Al2B2CaO7(01-18) surface in R-3c, terminated by O over Al, O and O, from the bulk band edges by HSE06 => surface ionization energy 8.46 eV
BaBe2O7Si2(010) surface in Pmn2_1 by r²SCAN => surface ionization energy 6.39 eV
Gd2Ni2O5(102) surface in P4/mmm by r²SCAN+U => surface ionization energy 5.31 eV
ordered Ge0.3125Si0.6875(001) surface in Cm, terminated by a half-occupied layer of Ge over Si, Si, Ge, Si, Si, Si, Si, Si and Si, from the bulk band edges by HSE06 => surface ionization energy 5.01 eV
Se2Zr(0001) surface in R-3m, terminated by Se over Zr, from the bulk band edges by HSE06 => surface ionization energy 6.12 eV [experiment: Se2Zr (P-3m1): surface ionisation energy 6.12 eV (single crystal, (001) face, photoemission)]
ordered W0.75Mo0.25Se2(0001) surface in P-6m2, terminated by Se over W, Se, Se, W, Se, Se and Mo, from the bulk band edges by HSE06 => surface ionization energy 5.21 eV
MgTe in Pmmn, (010) surface, 14.0 Å film by SCAN+rVV10 => surface ionization energy 6.02 eV
Ba3Sr3As2P4 in P-62m, (11-20) surface, ending in Sr over 2 Sr, from the bulk band edges by r²SCAN+rVV10 (remark: The ionisation energy lies outside the usual range, so it may be wrong) => surface ionization energy 1.95 eV
MoS7SeW3, freestanding sheet by HSE06 (remark: doubtful) => ionization potential 5.97 eV
zinc blende SeZn(110) surface in F-43m by r²SCAN => surface ionization energy 5.94 eV [experiment: surface ionisation energy 6.82 eV ((110) face, photothreshold)]
LiBiSi2O6 in C2/c, (110) surface by r²SCAN => surface ionization energy 7.82 eV
CaLa2Se4(001) surface in I-42d, terminated by a half-occupied layer of Ca over 2 Se, from the bulk band edges by HSE06 => surface ionization energy 5.05 eV
Al2S4Sn(011) surface in Cccm, terminated by 2 S over Al, from the bulk band edges by HSE06 => surface ionization energy 6.62 eV
CdCu2Te4Ti(001) surface in P-42m by r²SCAN => surface ionization energy 4.87 eV
α-FeO4S(110) surface, terminated by O over S and 2 O, from the bulk band edges by r²SCAN+U => surface ionization energy 8.41 eV
CaAsO3 in P-1, (001) surface, ending in AsO2 over As, from the bulk band edges by HSE06 => surface ionization energy 7.59 eV